Computed values

Within r2SCAN+U, BaYCo4O7 (Cmc21) is found to have a largest sphere-integrated spin magnetic moment of 2.77 μB and a stabilization energy of the best altermagnetic state over the best competing magnetic state of -11 meV per magnetic atom. In experiments on BaYCo4O7 (orthorhombic Pbn2_1, Pna21), the ordered moment is 2.19 μB (for Co, 2 K, Co in kagome layers, neutron diffraction).
manganese selenate (Cmcm) was studied in r2SCAN+U, where its largest sphere-integrated spin magnetic moment equals 4.21 μB, its average spin splitting in the highest 1 eV of occupied states equals 0.011 eV, its avg. spin splitting (CBM to CBM + 1 eV) equals 0.048 eV and its stabilization energy of the best altermagnetic state over the best competing magnetic state equals 2.5 meV per magnetic atom. In experiments on it, the ordered moment is 4.76 μB (α, NiSO4 type, for Mn, 5 K, neutron diffraction).
Within r2SCAN+rVV10, RbNpH2Cl8 (P-1) is found to have a largest sphere-integrated spin magnetic moment of 2.14 μB.
TaMnRuPt (Pmmm) was studied in r2SCAN, where its largest sphere-integrated spin magnetic moment equals 3.63 μB.
La3Co4 (Immm) was studied in r2SCAN, where its largest sphere-integrated spin magnetic moment equals 1.65 μB.
Within r2SCAN, L12 NpGa3 is found to have a largest sphere-integrated spin magnetic moment of 3.49 μB. Experimentally, it has an ordered moment of 1.56 μB (polycrystal, for Np, 237Np Mössbauer hyperfine field).
TiHg (P4/mmm) was studied in r2SCAN, where its largest sphere-integrated spin magnetic moment equals 1.00 μB.
Within r2SCAN, LaMnRuAs2 (I-4m2) is found to have a largest sphere-integrated spin magnetic moment of 3.55 μB.